First-principles data

Li2VTeO6 in Pnn2; DFT (r2SCAN); number of 2p electrons per oxygen atom in filled states: 5.0; occupied O 2p band center relative to the valence band maximum: -3.96 eV
orthorhombic VPt3 in Pmmn, no. 59; SevenNet-0 (machine-learned potential); V/N: 15.0 Å³/atom [observed: VPt3 (Pm-3m): volume 14.59 Å³/atom (diffraction)]
AuGeSb in C2; r2SCAN+rVV10; ε″ (interband, 3 eV): 21; ε″ (interband, 5 eV): 8.2
La38.1Al4.2O46.2N11.5 glass; r2SCAN with HSE06's shift (remark: a learned potential made the glass); calculated Tauc gap energy ET: 3.321 eV; n(633 nm): 2.210